Computed values

[HSE06] Hf4NbCN4 in R3m, neutral vacant hafnium site (VHf) (site 4 of 4), 30-atom simulation cell: DOS within ~0.4 eV of EF = 0.225 states/eV per atom
[r2SCAN] La2Ti4O11 in C2/c, calculated at 300 K: lattice contribution to the thermal conductivity along a within one grain of size 100 nm = 1.7 W/m-K, lattice thermal conductivity κL of an individual 100 nm crystallite along the b axis = 2.5 W/m-K, κL ∥ c (within one 100 nm grain) = 2.3 W/m-K
[r2SCAN] BaAg10Ga2 in Fmmm: dNN(Ag–Ag) = 2.70 angstrom, dNN(Ga–Ga) = 2.70 angstrom, minimum Ag–Ga interatomic distance = 2.73 angstrom, minimum Ba–Ag interatomic distance = 3.42 angstrom
[r2SCAN+U] Ni5V2O8(OH)4 in C2/m: hull distance = 0.0 meV per atom, mass density = 4.52 g cm⁻³
[r2SCAN shifted to the HSE06 gap] LiVRuSi in F-43m: α at 589 nm (direct transitions only) = 93 per μm, photovoltaic efficiency limit of a 0.5 μm film from direct optical transitions = 18.7 %
[r2SCAN] TiPd5Al2 in I4/mmm (remark: metallic, and in good metals electrons carry most of the heat): B/G = 2.77, longitudinal wave velocity = 5.45 km s⁻¹, transverse elastic wave velocity vt = 2.69 km s⁻¹, average speed of sound = 3.02 km s⁻¹, Debye temperature = 369 K, glass limit of κ_lat = 1.0 W/m-K
[r2SCAN] Ti6Fe5Ni in Cmmm: magnetic moment on the nickel atom = 0.58 μB
[r2SCAN] Ca2As in I4/mmm: cell parameter a = 4.553 angstrom, c = 15.79 angstrom, mass density = 3.147 g cm⁻³, mean distance to the closest neighbouring atom = 3.002 angstrom, average Ca nearest-neighbor distance = 3.029 angstrom [lab value: a = 4.63, c = 15.56 Å (tetragonal)]
[HSE06] Li3SmBi2 in P-3m1: thermopower S (undoped, T = 300 K) = -2 μV K⁻¹, thermopower S (undoped, T = 600 K) = -3 μV K⁻¹, thermopower S (undoped, T = 900 K) = -5 μV K⁻¹
[r2SCAN] CaY6ThC10 in P2/m: mass density = 5.20 g cm⁻³, E_hull (compound itself excluded from the hull) = 31 meV per atom, atomization energy per atom = 6.46 eV per atom, DOS at EF = 0.31 per eV per atom
[r2SCAN] Ni2O(PO4) in I41/amd: E_f = -1.7 eV per atom
[r2SCAN] Ba3Ag2Ga9 in Immm: absorption cross section per unit volume of a small sphere in water from 400 to 700 nm = 13 μm²/μm³, absorption cross section per unit volume of a small sphere in water from 700 to 1350 nm = 4.6 μm²/μm³
[r2SCAN+rVV10] TeSe in P1: 24 component of the elastic stiffness tensor in Voigt notation = -8.4 GPa, 25 component of the elastic stiffness tensor in Voigt notation = -0.5 GPa, 26 component of the elastic stiffness tensor in Voigt notation = -0.1 GPa, 34 component of the elastic stiffness tensor in Voigt notation = -2.4 GPa, 35 component of the elastic stiffness tensor in Voigt notation = -1.1 GPa, 36 component of the elastic stiffness tensor in Voigt notation = -0.7 GPa
[r2SCAN+rVV10] amorphous Ge32Sb27Te41 (remark: a learned potential made the glass): harmonic phonon specific heat at 100 K = 0.181 kJ/(kg K), harmonic phonon specific heat at 150 K = 0.205 kJ/(kg K), harmonic phonon specific heat at 200 K = 0.215 kJ/(kg K), harmonic phonon specific heat at 250 K = 0.220 kJ/(kg K), harmonic phonon specific heat at room temperature = 0.223 kJ/(kg K), harmonic phonon specific heat at 400 K = 0.226 kJ/(kg K)
[r2SCAN] BeO in Fm-3m: V/N = 6 Å^3/atom [lab value: BeO (P63mc): volume = 6.90 Å³/atom (diffraction)]
[r2SCAN+D3(BJ)-ATM] Sc3Cu2Zn3 in P-62m, neutral He interstitial, 24-atom cell: DOS within ~0.4 eV of EF = 0.654 states/eV per atom